{"compound": "bismuth oxytelluride (Bi2O2Te)", "space_group": "I4/mmm", "method": "HSE06 + SOC", "Seebeck coefficient at zero doping and 300 K with 1/τ(E) ∝ DOS(E) [uV/K]": -136, "Seebeck coefficient at zero doping and 600 K with 1/τ(E) ∝ DOS(E) [uV/K]": -101, "Seebeck coefficient at zero doping and 900 K with 1/τ(E) ∝ DOS(E) [uV/K]": -84}
{"compound": "hafnium zirconate (HfZrO4)", "space_group": "Pc", "system": "aluminum atom occupying a zirconium lattice site complexed with a tungsten atom occupying a hafnium lattice site, ordered arrangement of the alloy atoms", "method": "PBE0", "pairing energy for Al_Zr (q = 0) + W_Hf (q = +2) ⇌ (Al_Zr–W_Hf) (q = +2) (> 0 is attractive) [eV]": 0.39, "pairing energy for Al_Zr (q = -1) + W_Hf (q = +2) ⇌ (Al_Zr–W_Hf) (q = +1) (> 0 is attractive) [eV]": 0.67, "pairing energy for Al_Zr (q = -1) + W_Hf (q = +1) ⇌ (Al_Zr–W_Hf) (q = 0) (> 0 is attractive) [eV]": 0.38, "pairing energy for Al_Zr (q = -1) + W_Hf (q = 0) ⇌ (Al_Zr–W_Hf) (q = -1) (> 0 is attractive) [eV]": 0.06, "pairing energy for Al_Zr (q = -1) + W_Hf (q = -1) ⇌ (Al_Zr–W_Hf) (q = -2) (> 0 is attractive) [eV]": 0.12, "pairing energy for Al_Zr (q = -1) + W_Hf (q = -2) ⇌ (Al_Zr–W_Hf) (q = -3) (> 0 is attractive) [eV]": 0.08}
{"compound": "K3AlP2", "space_group": "P-1", "method": "r2SCAN+rVV10", "[1−10] hole mass [m0]": 1.5}
{"compound": "C6H20N2O9Pt", "space_group": "P-1", "method": "r2SCAN+rVV10", "cohesion energy calculated with SO coupling [eV per atom]": 4.18}
{"compound": "Cs2CeHoSe4", "space_group": "P-3m1", "method": "r2SCAN+rVV10 shifted to the HSE06 gap", "refractive index n (λ → ∞)": 2.09, "high-frequency dielectric constant ε∞": 4.35, "index of refraction at 589 nm": 2.15, "birefringence in the long-wavelength limit": 0.059, "optical anisotropy Δn (589 nm)": 0.073, "Abbe number (νd)": 22}
{"compound": "ScNi2", "space_group": "Fd-3m", "method": "r2SCAN meta-GGA", "3d orbital population per Sc atom (occupied states)": 2.0, "occupied Sc 3d band center relative to the Fermi level [eV]": -2.39, "3d orbital population per Ni atom (occupied states)": 8.9, "occupied Ni 3d band center relative to the Fermi level [eV]": -2.14}
{"compound": "AgNi2GaF8(010) slab", "space_group": "Cmmm", "system": "10.1 Å thin film", "method": "HSE06 hybrid DFT", "magnetic moment [μB/atom]": 0.33}
{"compound": "BaCaGdSbO6", "space_group": "C2/c", "method": "r2SCAN meta-GGA", "Weiss constant θ [K]": -0.77}
{"compound": "gallium monophosphide (GaP)", "system": "native phosphorus interstitial", "method": "r2SCAN with HSE06 band edges", "emission FWHM at 300 K for hole capture in charge state -1 [eV]": 0.31}
{"compound": "Ba3Sr", "space_group": "Pmm2", "method": "DFT-LDA", "formation energy per atom [eV per atom]": 0.01}
{"compound": "NiAlP", "space_group": "F-43m", "method": "r2SCAN meta-GGA", "bulk modulus B0 [GPa]": 149}
{"compound": "WFe7Al12Si10", "space_group": "R3", "method": "r2SCAN meta-GGA", "shear modulus of elasticity [GPa]": 60, "elastic modulus [GPa]": 156}
{"compound": "MnRhGe(110) slab", "space_group": "Ima2", "system": "terminated by Mn over Rh", "method": "r2SCAN meta-GGA", "work function φ [eV]": 4.15}
{"compound": "double perovskite La2MgRhO6", "method": "r2SCAN meta-GGA", "lanthanum phonon band centre [cm^-1]": 122, "magnesium phonon band centre [cm^-1]": 346, "rhodium phonon band centre [cm^-1]": 264, "oxygen phonon band centre [cm^-1]": 391}
{"compound": "VMo3(010) slab", "space_group": "Immm", "system": "8.7 Å thin film", "method": "N12", "remark": "doubtful: it includes the strain energy of another functional's geometry", "E_surf [J m-2]": 3.08}
{"compound": "CuScSnSe2S", "space_group": "Cmcm", "method": "r2SCAN meta-GGA", "absolute value of eQV_zz/h at the scandium nucleus [MHz]": 5.26, "maximum scandium nuclear quadrupole resonance (NQR) frequency [MHz]": 1.10, "tin electric field gradient (Vzz) [×10²¹ V/m²]": -2.98, "Sn-site field-gradient asymmetry parameter": 0.52, "selenium electric field gradient (Vzz) [×10²¹ V/m²]": 5.00, "Se-site field-gradient asymmetry parameter": 0.90}
{"compound": "V2CTe2", "space_group": "P-3m1", "method": "r2SCAN+rVV10", "5p orbital population per Te atom (occupied states)": 4.2, "occupied Te 5p band center relative to the Fermi level [eV]": -3.55}
{"compound": "Mn4(C2O4)(PO4)2·2H2O", "space_group": "P21/c", "method": "r2SCAN+U+rVV10 shifted to the HSE06 gap", "index of refraction for b-polarized light (589 nm)": 1.59, "RI at 589 nm (vibration direction 31° from a)": 1.64, "n(589 nm) at 58° from c": 1.70}
{"compound": "tetratitanium heptaoxide (Ti4O7)", "space_group": "C2/m", "system": "spin-orbit: if heavy", "method": "linear response in r2SCAN", "electron-phonon interaction constant λ": 0.47}
{"compound": "Rb5Nb2S4Br9", "space_group": "Immm", "method": "r2SCAN+rVV10 shifted to the HSE06 gap", "refractive index na at 589 nm": 2.04, "index of refraction for b-polarized light (589 nm)": 2.06, "RI at 589 nm (along c)": 2.17}
{"compound": "doubly ordered perovskite NaYNiWO6", "method": "HSE06 hybrid DFT", "calculated electronic band gap [eV]": 4.38}
{"compound": "CdMn3Cl8", "space_group": "R-3m", "method": "r2SCAN+U+rVV10", "magnetic moment [μB/atom]": 0.00}
{"compound": "TbAg2Si2", "space_group": "I4/mmm", "method": "r2SCAN meta-GGA", "g(EF) [per eV per atom]": 0.19}
{"compound": "MgGeSb2(101) slab", "space_group": "I-42d", "system": "terminated by a half layer of Sb over Mg, from the bulk band edges", "method": "HSE06 hybrid DFT", "E_vac − E_CBM [eV]": 3.54}
{"compound": "MgCd3Te4", "space_group": "Pm-3m", "method": "DFT-LDA", "volume per atom [Å³/atom]": 26.1}
{"compound": "tetragonal LaVO4", "space_group": "I41/amd", "method": "HSE06 hybrid DFT", "calculated electronic band gap [eV]": 4.58, "experiment": "LaVO4 (monoclinic monazite, P21/c): band gap 3.4 eV (powder, 300 K, diffuse reflectance)"}
{"compound": "Ag2P3O9", "space_group": "P63/mcm", "method": "r2SCAN meta-GGA", "average QTAIM atomic volume of Ag [Å^3]": 17.5, "average QTAIM atomic volume of P [Å^3]": 3.0, "average QTAIM atomic volume of O [Å^3]": 15.4}
{"compound": "Cu2ZnSiTe2S2", "space_group": "C2", "system": "copper monovacancy", "method": "HSE06 hybrid DFT", "(−/0) acceptor level above the valence band [eV]": 0.08, "(−/0) acceptor level below the conduction band [eV]": 1.70}
{"compound": "C14H18N2Ni2O14", "space_group": "P-1", "method": "r2SCAN+U+rVV10", "2p orbital population per C atom (occupied states)": 2.5, "occupied C 2p band centre relative to the VBM [eV]": -5.38, "2p orbital population per O atom (occupied states)": 4.9, "occupied O 2p band centre relative to the VBM [eV]": -3.72}
{"compound": "TlAg3TiSe4", "space_group": "P-43m", "method": "r2SCAN+rVV10", "6s orbital population per Tl atom (occupied states)": 1.9, "occupied Tl 6s band centre relative to the VBM [eV]": -4.64, "6p orbital population per Tl atom (occupied states)": 0.9, "4d orbital population per Ag atom (occupied states)": 9.8, "occupied Ag 4d band centre relative to the VBM [eV]": -3.64, "3d orbital population per Ti atom (occupied states)": 2.8}
{"compound": "Mg2ZnBN3", "space_group": "P63/mmc", "system": "neutral nitrogen monovacancy, N-rich limit", "method": "r2SCAN meta-GGA", "ΔEf [eV]": 3.26}
{"compound": "Y2Pd2O5", "space_group": "P42/m", "method": "r2SCAN meta-GGA", "root mean square atomic displacement (Y, ∥ c, 298 K) [Å]": 0.075, "square root of the mean-square displacement (MSD) of Y along an axis normal to c at 298 K [Å]": 0.073, "root mean square atomic displacement (Pd, ∥ c, 298 K) [Å]": 0.059, "square root of the mean-square displacement (MSD) of Pd along an axis normal to c at 298 K [Å]": 0.065, "root mean square atomic displacement (O, ∥ c, 298 K) [Å]": 0.076, "square root of the mean-square displacement (MSD) of O along an axis normal to c at 298 K [Å]": 0.081}